Computed values

When Y₄MnN₅ [Pmmn, No. 59] is calculated with r2SCAN meta-GGA, the volume is 13.7 Å³ per atom.
We ran DFT-LDA on ZrTiPd [I4mm, No. 107] and found that its volume is 17.0 Å³ per atom.
When Ce₂SbS₅Br [P2₁/c, No. 14] is calculated with r2SCAN meta-GGA, the volume is 24.4 Å³ per atom.
We ran r2SCAN+SOC on Sn₃Pb₃Si₂ [P3m1, No. 156] and found that its volume is 33.1 Å³ per atom.
When Cd₄MgHgSe₄Te₂ [Pmm2, No. 25] (m/n superlattice, m = 1, n = 1) is calculated with PET-MAD-S 1.6 (machine-learned potential), the volume is 30.6 Å³ per atom.
When Ge₃Si₂C [P3m1, No. 156] (-1% (101̄0) biaxial strain) is calculated with r2SCAN meta-GGA, the volume is 17.9 Å³ per atom.
When gallium vanadate [C2/m, No. 12] is calculated with r2SCAN meta-GGA, the volume is 11.3 Å³ per atom.
We ran r2SCAN+rVV10 on C₄H₆O₂S₂ [P1̄, No. 2] (P = 3 GPa) and found that its volume is 9.0 Å³ per atom. In the lab, C4H6O2S2 (P-1) at ambient pressure shows a volume of 10.92 Å³/atom (153 K, diffraction).